Formula	Case	measured	Method	Cell volume per atom [Å³ per atom]
trirutile-type magnesium ditantalate	ε_biax = -3% in the (001) plane	unstrained MgTa2O6 (P42/mnm): volume = 11.38 Å³/atom (diffraction)	PBEsol	10.9